Simulation summary

We ran DFT (r2SCAN) on lead titanium fluoride (Pb₂TiF₈) (C2/m) and found that its average net Bader charge per Pb atom is 1.66 e, its average net Bader charge per Ti atom is 2.55 e and its average net Bader charge per F atom is -0.73 e.
We ran DFT (r2SCAN) on CoPd₃ intermetallic (P4/mmm) and found that its electric field gradient (EFG) Vzz at cobalt nuclei is -4.89 ×10²¹ V/m², its electric field gradient asymmetry η at the cobalt nucleus is 0.00, its Co NQCC (absolute value) is 49.7 MHz and its highest-frequency Co NQR line is 10.6 MHz.
We ran hybrid DFT (HSE06) on TiMn₇Ca₇SrO₂₁ (P1) and found that its largest absolute integrated magnetization in any Mn atomic sphere is 3.38 μB.
We ran DFT (r2SCAN) on iridium palladium boride (IrPd₃B₂) (C2/m) and found that its ratio of absorption cross-section to particle volume for a small sphere suspended in water at wavelengths of 400 to 700 nm is 17 μm²/μm³ and its ratio of absorption cross-section to particle volume for a small sphere suspended in water at wavelengths of 700 to 1350 nm is 5.4 μm²/μm³.
We ran DFT (PBEsol) on Nb₃Mo₂ intermetallic (I4/mmm) and found that its frequency of the lowest Γ-point optical mode (negative values denote imaginary frequencies) is 93.53 1/cm, its ab-plane electron-phonon resistivity at 300 K is 5.348 μΩ-cm, its c-axis electron-phonon resistivity at 300 K is 7.349 μΩ-cm, its electron-phonon coupling strength λ is 0.326 and its mean free path le of conduction electrons at 300 K is 12.03 nm. As measured, Nb0.6Mo0.4 (alloy, Im-3m) has an electron–phonon coupling constant of 0.399 (by McMillan's formula, McMillan formula).
We ran DFT (r2SCAN) on calcium molybdenum nitride (Ca₅Mo₂N₇) (P1̄) and found that its net magnetic moment μ is 0.00 μ_B/atom.
We ran hybrid DFT (HSE06) on Ba₂ZnP₂O₈ (C2/m) and found that its computed Eg (direct) is 5.70 eV and its computed band-gap energy (incl. SOC) is 5.43 eV.
We ran rVV10 on a 2D sheet of CuAsSe₂ (Pnma) (N = 2 layers) and found that its electron work function is 4.71 eV.
We ran r²SCAN+rVV10 on Sr₂GeSe₂S₂ (Ama2) (600 K) and found that its lattice contribution to the thermal conductivity along a within one grain of size 100 nm is 0.56 W/mK, its intragranular κ_lat along the b axis (grain size 100 nm) is 0.53 W/mK and its κL ∥ c (within one 100 nm grain) is 0.58 W/mK.
When MgCu4In (F-43m) is calculated with DFT (r2SCAN), the single-crystal elastic constant C11 is 151 GPa, the single-crystal elastic constant C12 is 95.4 GPa and the single-crystal elastic constant C44 is 46.5 GPa.
We ran r²SCAN+U+rVV10 shifted to the HSE06 gap on cesium copper iron bromide (Cs₂CuFeBr₆) (I4/mmm) and found that its refractive index extrapolated to infinite wavelength is 2.64, its ε∞ is 6.95, its Δn(λ → ∞) is 0.580, its birefringence Δn at 589 nm is 1.256 and its absorption threshold for vertical transitions at α = 1 μm⁻¹ is 1.61 eV.
We ran r²SCAN+rVV10 on Ba6Te5Se (C2/m) (at 300 K) and found that its phonon frequency at which cumulative κ_lat reaches 50% of the total is 43 1/cm and its phonon frequency at which cumulative κ_lat reaches 90% of the total is 79 1/cm.
We ran r²SCAN+rVV10 on the 119Sn Mössbauer resonance in barium tin arsenide (Ba₃Sn₂As₄) (P2₁/c) and found that its mean IS (vs. CaSnO₃ or SnO₂) is 1.87 mm/s.
When free holes in CaSbAsO₆ (P3̄1c) is calculated with r²SCAN + SOC (remark: The holes are so heavy that they may hop rather than move in bands, which the calculation assumes), the thermoelectric power at 300 K and a carrier density of 1e+18 cm⁻³ is 762 μV K⁻¹, the thermoelectric power at 300 K and a carrier density of 1e+19 cm⁻³ is 564 μV K⁻¹, the thermoelectric power at 300 K and a carrier density of 1e+20 cm⁻³ is 366 μV K⁻¹ and the thermoelectric power at 300 K and a carrier density of 1e+21 cm⁻³ is 180 μV K⁻¹.
We ran r²SCAN+rVV10 on (H3O)Na3(UO2)2(SeO3)4·H2O (P-1) and found that its single-crystal elastic constant C11 is 80.6 GPa, its single-crystal elastic constant C12 is 19.1 GPa, its single-crystal elastic constant C13 is 13.4 GPa, its single-crystal elastic constant C22 is 50.2 GPa, its single-crystal elastic constant C23 is 22.2 GPa and its single-crystal elastic constant C33 is 52.4 GPa.
We ran DFT (r2SCAN) on the (0001) face of zirconium oxide (Zr₃O) (R32) (O termination above 3 Zr) and found that its electron work function is 3.92 eV.